Simulation summary

We ran r2SCAN on SrNi2Ir3 (P6/mmm) and found that its reflectance (450 nm) is 72 %, its reflectance (550 nm) is 67 %, its reflectance (633 nm) is 65 % and its reflectance (650 nm) is 65 %. When β-cristobalite SiO2 (I-42d) is calculated with WC, the volume is 15.6 Å³ per atom. Measurements on SiO2 (P3221) find a volume of 12.56 Å³/atom (298 K, diffraction). When Sc2CoGe3 (Cm) is calculated with r2SCAN, the interband ε2 (0.5 eV) is 72, the interband ε2 (0.75 eV) is 48, the interband ε2 (1 eV) is 38, the interband ε2 (1.25 eV) is 30, the interband ε2 (1.5 eV) is 30 and the interband ε2 (2 eV) is 24. We ran r2SCAN on In3AlO6 (R-3) (remark: without LO-TO splitting) and found that its top optical phonon is 688 cm⁻¹. We ran r²SCAN+rVV10 on Sn3P2Se6 (P-3) and found that its states at Fermi level with spin-orbit coupling is 0.013 per eV per atom. We ran r2SCAN on bixbyite Al2O3 (Ia-3) and found that its density is 3.86 g/cm³, its energy above competing phases is 40 meV/atom and its cohesive energy is 6.41 eV/atom. Experimentally, Al2O3 (phase not stated) has a density of 3.95 g/cm³ (fiber) and a cohesive energy of 3076 kJ/mol (298 K, enthalpy of atomisation at 298.15 K). We ran r²SCAN+rVV10 with HSE06 band edges on a P-3m1 CaI2(0001)/C2/m As2Te3(201) junction and found that its valence offset (film less substrate) is -1.92 eV and its conduction offset (film less substrate) is 1.70 eV. We ran r2SCAN on Ca2Pd4Sn3Sb (P-4m2) and found that its absorption of a small sphere in water (400 to 700 nm) is 34 μm²/μm³ and its absorption of a small sphere in water (700 to 1350 nm) is 3.9 μm²/μm³. When K6FeBr8 (I4/mmm) is calculated with r²SCAN+U+rVV10, the effective density of valence states at 300 K is 4.7e+20 per cm³, the distance to the next valence band of its spin is 0.73 eV and the distance to the valence top of the other spin is 0.39 eV. We ran r2SCAN on LaAg3Zn2 (Cmcm) and found that its mean Bader basin volume (La) is 24.6 Å³, its mean Bader basin volume (Ag) is 21.6 Å³ and its mean Bader basin volume (Zn) is 15.7 Å³. We ran SG4 on ε1-Cu3Ge (remark: doubtful: it includes the strain energy of another functional's geometry) and found that its energy of formation is -0.08 eV per atom. We ran r²SCAN+SOC on CB electrons in Zn2GeTe4 (I-42m) (remark: The undoped crystal's own electrons and holes change the coefficient by 10 μV/K or more up to 10¹⁸ per cm³ at 600 K and up to 10¹⁹ at 900 K, and the second set's often at heavier doping and lower temperature too. Those values hang on the gap, and on giving electrons and holes the same relaxation time. r2SCAN usually makes a gap too narrow. HSE06 gives these bands a gap of 0.88 eV) and found that its highest power factor over relaxation time (300 K) is 4.7 ×10¹⁰ W/(m K² s), its highest power factor over relaxation time (600 K) is 16 ×10¹⁰ W/(m K² s) and its highest power factor over relaxation time (900 K) is 29 ×10¹⁰ W/(m K² s). When Mg2Ga2S5 (P-3m1) is calculated with rev-vdW-DF2, the exfoliation energy is 16.1 meV/Å². We ran r²SCAN+U and HSE06 on NiCrO(PO4) (C2/c) and found that its strongest infrared line is 1036 cm-1, its strongest infrared line's intensity is 1510 km/mol, its total infrared intensity is 7097 km/mol and its highest polar longitudinal frequency is 1167 cm-1. We ran r²SCAN+rVV10 on amorphous Ge55Ta45 oxide (remark: a learned potential made the glass; this method failed its lab check; its conductivities tend to be low) and found that its Allen-Feldman thermal conductivity (100 K) is 0.351 W/(m K), its Allen-Feldman thermal conductivity (150 K) is 0.457 W/(m K), its Allen-Feldman thermal conductivity (200 K) is 0.528 W/(m K), its Allen-Feldman thermal conductivity (250 K) is 0.580 W/(m K), its Allen-Feldman thermal conductivity (400 K) is 0.671 W/(m K) and its Allen-Feldman thermal conductivity (500 K) is 0.703 W/(m K). When BiIn2TaO8 (Cmmm) is calculated with r2SCAN, the electrons per atom (filled shells, In 5p) is 0.7, the band centre from the valence band top (filled shells, In 5p) is -3.29 eV, the electrons per atom (filled shells, Ta 5d) is 2.2, the band centre from the valence band top (filled shells, Ta 5d) is -3.62 eV, the electrons per atom (filled shells, O 2p) is 4.9 and the band centre from the valence band top (filled shells, O 2p) is -2.26 eV.